{"compound": "Mo2Ru5AlB2", "space_group": "P4/mbm", "method": "r²SCAN", "mean net atomic charge of Mo from Bader analysis [e]": 0.91, "mean net atomic charge of Ru from Bader analysis [e]": -0.72, "mean net atomic charge of Al from Bader analysis [e]": 2.07, "mean net atomic charge of B from Bader analysis [e]": -0.15}
{"compound": "Pb4Cd2O4BrCl3", "space_group": "P1", "method": "r2SCAN+rVV10", "calculated energy gap [eV]": 2.67}
{"compound": "Fe4AsP", "space_group": "Imma", "method": "rev-vdW-DF2", "remark": "not the ground state", "DOS near EF (about ±0.4 eV) [states/eV per atom]": 1.061, "spin polarization around the Fermi energy [%]": -42.50, "maximum local spin moment [Bohr magnetons]": 1.774}
{"compound": "AgZnTe2", "space_group": "Cm", "method": "r²SCAN", "remark": "doubtful: it includes the strain energy of another functional's geometry", "energy relative to the ordered I-42d structure [meV atom⁻¹]": -12.90}
{"compound": "MnNb3Se6", "space_group": "P6322", "system": "neutral V_{Mn}, Mn-rich regime", "method": "r²SCAN", "E_f (unrelaxed) [eV]": 1.49, "change in total magnetization [Bohr magnetons]": -6.5}
{"compound": "YNiSi", "space_group": "Pnma", "system": "(001) surface, ending in Y over NiSi", "method": "r²SCAN", "average surface stress (fxx + fyy)/2 (positive in tension) [N/m]": 3.2}
{"compound": "Ca2ScPaN4", "space_group": "P2/m", "method": "r²SCAN", "valence-band hole effective mass at an angle of 9° to a [m_e]": 0.62, "hole effective mass along b [m_e]": 1.3, "hole effective mass at 9° from the c* axis [m_e]": 3.0}
{"compound": "TlAg3ZrTe4", "space_group": "P-43m", "method": "HSE06", "calculated direct gap Eg^dir [eV]": 2.59, "calculated band gap with SOC [eV]": 2.00, "calculated SOC-corrected minimum direct gap [eV]": 2.43}
{"compound": "ordered Mg0.75Cd0.25Te", "space_group": "P-43m", "method": "r2SCAN+rVV10", "mean atomic volume [Å³ per atom]": 33.7}
{"compound": "RhSF", "space_group": "P3m1", "system": "hole trapped by its own lattice distortion", "method": "r2SCAN+rVV10", "remark": "no self-trapped carrier was found", "self-trapping energy [eV]": 0.00}
{"compound": "Ti3P-type Nb3Si", "method": "r²SCAN", "shear modulus [GPa]": 77.3, "modulus of elasticity in tension [GPa]": 204, "ν": 0.32, "mass density [g cm⁻³]": 7.49, "B [GPa]": 190, "universal anisotropy": 0.36, "lab value": "density 7.52 g/cm³ (Ti3P type, from lattice parameters)"}
{"compound": "In2SnSe4", "space_group": "C2/m", "method": "rev-vdW-DF2", "mean atomic volume [Å³ per atom]": 27.5}
{"compound": "Ca2FeN2", "space_group": "C2/m", "method": "HSE06", "high-frequency dielectric constant": 6.40, "optical index n": 2.53, "birefringence Δn": 0.265, "optical reflectivity at photon energies below Eg": 0.188, "optical polarizability [Å³ per formula unit]": 12.0}
{"compound": "Sr4GaRuO8", "space_group": "Cmmm", "system": "at 300 K", "method": "r²SCAN", "frequency below which phonons contribute 50% of κL in 100 nm grains [1/cm]": 83, "frequency below which phonons contribute 90% of κL in 100 nm grains [1/cm]": 311}
{"compound": "TaCr2", "space_group": "Fd-3m", "method": "r²SCAN", "electron–phonon coupling constant λ": 0.77, "relative contribution of the three lowest phonon branches to λ [%]": 21, "critical temperature for superconductivity [K]": 7.9, "anisotropic Tc [K]": 7.7, "critical temperature Tc estimated with McMillan's equation [K]": 8.5, "Allen–Dynes Tc [K]": 8.8}
{"compound": "Y6CdSi2S14", "space_group": "P3", "method": "r2SCAN shifted to the HSE06 gap", "photon energy hν at the 1 per micron onset of direct absorption [eV]": 3.37, "calculated onset energy in excess of the band gap Eg [eV]": 0.42, "photon energy hν at the 10 per micron onset of direct absorption [eV]": 3.72, "direct optical absorption coefficient α at λ = 589 nm [per μm]": 0.00, "ideal PCE at 0.5 μm absorber thickness (direct transitions only) [%]": 2.7}
{"compound": "MoCr2Pt9", "space_group": "P4/mmm", "method": "r2SCAN + spin-orbit coupling", "orbital moment μL of Cr for spins parallel to the c axis [Bohr magnetons]": 0.110, "orbital moment of Cr for a-axis magnetisation [Bohr magnetons]": 0.109}
{"compound": "HgW7Si14N28", "space_group": "P-6", "method": "r²SCAN", "formation energy per atom [eV per atom]": -1.07}
{"compound": "MoCoB", "space_group": "Pnma", "method": "r²SCAN", "mean atomic volume [Å³ per atom]": 10.1, "lab value": "volume 10.26 Å³/atom (diffraction)"}
{"compound": "Tl2BaTe2O8", "space_group": "R-3m", "method": "r²SCAN", "bulk modulus B [GPa]": 39}
{"compound": "Mg4HgSe2Te3", "space_group": "Imm2", "method": "HSEsol", "lowest zone-center optical phonon frequency (negative if imaginary) [1/cm]": 25.43}
{"compound": "ordered In0.875Ga0.125P", "space_group": "F-43m", "system": "Mg_{Ga}, in the growth limit that most favours this defect", "method": "r2SCAN+rVV10 with HSE06 band edges", "charge-state 0 formation energy (EF at the VB maximum) [eV]": 0.80, "charge-state -1 formation energy (EF at the VB maximum) [eV]": 0.85}
{"compound": "Ga4BAs5", "space_group": "I-4m2", "method": "CHGNet 0.3.0 (machine-learned potential)", "lowest zone-center optical phonon frequency (negative if imaginary) [1/cm]": 25.23}
{"compound": "ZnMnO2", "space_group": "Pna21", "method": "r²SCAN", "shear modulus [GPa]": 30, "modulus of elasticity in tension [GPa]": 84}